hexagonal NbCo<sub>3</sub> (P6<sub>3</sub>mc, #186); LDA; cell parameter a 4.600 angstrom; unit-cell parameter c 15.058 angstrom
PuAl3 (R-3m), +1.2% uniaxial strain along [11-20]; PBEsol (remark: not the ground state); cell parameter a 6.054 angstrom; unit-cell parameter c 21.20 angstrom; ρ 7.159 g/cm3; mean nearest-neighbor separation 2.886 angstrom; distance from plutonium to the closest atom in its first coordination shell 2.959 angstrom; maximum distance from Pu to its first-shell neighbors 3.066 angstrom [experiment: unstrained PuAl3 (hexagonal, P63/mmc): density = 6.894 g/cm³ (form stable below 1188 K, X-ray density)]
triclinic Pt<sub>2</sub>S<sub>2</sub>SeTe (P1, #1), Cm atomic arrangement with 54% mixed pairs; rev-vdW-DF2; cell parameter a 3.765 angstrom; b 6.295 angstrom; unit-cell parameter c 6.217 angstrom; ρ 8.960 g/cm3; mean nearest-neighbor separation 2.482 angstrom
Cs3Bi2I6Cl3 (P-3m1); PBE; cell parameter a 8.429 angstrom; unit-cell parameter c 10.329 angstrom [experiment: a = 8.244, c = 10.034 Å (trigonal layered <111> halide perovskite, 300 K, synchrotron powder XRD refinement)]
trigonal PtPbBiO<sub>6</sub> (P312, #149), +2.4% (0001) biaxial strain; r2SCAN; cell parameter a 5.578 angstrom; unit-cell parameter c 4.713 angstrom; ρ 9.250 g/cm3; mean nearest-neighbor separation 2.063 angstrom; distance from oxygen to the closest atom in its first coordination shell 2.000 angstrom; maximum distance from O to its first-shell neighbors 2.166 angstrom
alpha-NiS, -2.25% (0001) biaxial strain; r2SCAN; cell parameter a 3.336 angstrom; unit-cell parameter c 5.334 angstrom; ρ 5.862 g/cm3; mean nearest-neighbor separation 2.343 angstrom; distance from nickel to the closest atom in its first coordination shell 2.343 angstrom; maximum distance from Ni to its first-shell neighbors 2.667 angstrom [experiment: unstrained NiS (NiAs type, P63/mmc): density = 5.5 g/cm³; unstrained NiS (β, B8, P63/mmc): a = 3.42, c = 5.3 Å]
tetragonal V<sub>5</sub>Ge<sub>3</sub> (I4/mcm, #140); r2SCAN+D4; cell parameter a 9.555 angstrom; unit-cell parameter c 4.808 angstrom [experiment: a = 9.566, c = 4.841 Å (polycrystal, powder X-ray diffraction)]
orthorhombic SrLa<sub>2</sub>O<sub>4</sub> (Cmcm, #63); r2SCAN; cell parameter a 3.556 angstrom; b 11.89 angstrom; unit-cell parameter c 11.50 angstrom
tetragonal Ru<sub>2</sub>Al<sub>3</sub> (I4/mmm, #139); r2SCAN; cell parameter a 3.078 angstrom; unit-cell parameter c 14.27 angstrom; ρ 6.954 g/cm3; mean nearest-neighbor separation 2.540 angstrom
rhombohedral BaCu<sub>4</sub>P<sub>2</sub> (R-3m, #166), Pb substituting for Cu (6-fold site), site fraction 1/16; r2SCAN; cell parameter a 4.147 angstrom; unit-cell parameter c 24.79 angstrom; avg. dopant–NN distance (6 neighbors) 2.792 angstrom; change in average atomic volume 5.867 %
orthorhombic Zr<sub>2</sub>WRu<sub>3</sub>Si<sub>3</sub> (Amm2, #38); r2SCAN; cell parameter a 3.734 angstrom; b 10.97 angstrom; unit-cell parameter c 6.670 angstrom; ρ 9.159 g/cm3; mean nearest-neighbor separation 2.528 angstrom
orthorhombic CaPdF<sub>5</sub> (Immm, #71); r2SCAN; cell parameter a 4.141 angstrom; b 6.382 angstrom; unit-cell parameter c 8.262 angstrom; ρ 3.674 g/cm3; mean nearest-neighbor separation 2.006 angstrom
Li2ZrF6 (P-31m); r2SCAN; cell parameter a 4.951 angstrom; unit-cell parameter c 4.642 angstrom [experiment: a = 4.98, c = 4.66 Å (diffraction)]
monoclinic In<sub>2</sub>GaP<sub>3</sub> (P2<sub>1</sub>, #4); r2SCAN; cell parameter a 5.766 angstrom; b 5.745 angstrom; unit-cell parameter c 9.076 angstrom
orthorhombic Pd<sub>5</sub>Al<sub>3</sub> (Pbam, #55), Cd substituting for Pd (next to 6 Al and 7 Pd), site fraction 1/20; r2SCAN; cell parameter a 5.409 angstrom; b 10.58 angstrom; unit-cell parameter c 4.056 angstrom; avg. dopant–NN distance (13 neighbors) 2.837 angstrom; change in average atomic volume 1.541 %
NaLuSe2 (R-3m); HSE06; cell parameter a 4.060 angstrom; unit-cell parameter c 20.88 angstrom; ρ 5.949 g/cm3; mean nearest-neighbor separation 2.873 angstrom; shortest interatomic distance 2.824 angstrom
monoclinic Tl<sub>2</sub>TeI<sub>6</sub> (P2<sub>1</sub>/c, #14); SCAN; cell parameter a 7.846 angstrom; b 8.446 angstrom; unit-cell parameter c 13.672 angstrom; β angle 124.35 ° [experiment: a = 7.765, b = 8.174, c = 13.756 Å (X-ray powder diffraction, on the paper's own axes)]
rhombohedral InFeB<sub>2</sub>O<sub>6</sub> (R-3, #148), Hg substituting for In, site fraction 1/7; r2SCAN (remark: not the ground state); cell parameter a 4.747 angstrom; unit-cell parameter c 15.06 angstrom; avg. dopant–NN distance (6 neighbors) 2.301 angstrom; change in average atomic volume 0.703 %
K2FeGe3Se8 (P21); LAK; cell parameter a 7.595 angstrom; b 12.557 angstrom; unit-cell parameter c 18.015 angstrom; β angle 97.69 °
monoclinic InGa<sub>6</sub>P<sub>4</sub>As<sub>3</sub> (Cm, #8); r2SCAN; cell parameter a 6.867 angstrom; b 3.964 angstrom; unit-cell parameter c 22.82 angstrom
barium iridium zinc oxide (Ba2IrZnO6) (Fm-3m); r2SCAN (remark: not the ground state); cell parameter a 8.096 angstrom
tetragonal LiCdPSe<sub>4</sub> (I-4, #82); HSE06; cell parameter a 6.274 angstrom; unit-cell parameter c 9.761 angstrom; ρ 4.029 g/cm3; mean nearest-neighbor separation 2.323 angstrom; shortest interatomic distance 2.208 angstrom
rhombohedral SnP<sub>2</sub>S<sub>6</sub> (R3, #146); AM05 (remark: it relaxed far from the starting structure); cell parameter a 6.072 angstrom; unit-cell parameter c 32.158 angstrom [experiment: a = 5.999, c = 19.424 Å (layered rhombohedral R3, hexagonal setting)]
tetragonal Sc<sub>5</sub>GaTe<sub>4</sub> (I4/m, #87), under 2 GPa; r2SCAN; cell parameter a 9.161 angstrom; unit-cell parameter c 5.760 angstrom; ρ 5.530 g/cm3; mean nearest-neighbor separation 2.774 angstrom; distance from gallium to the closest atom in its first coordination shell 2.657 angstrom; maximum distance from Ga to its first-shell neighbors 2.880 angstrom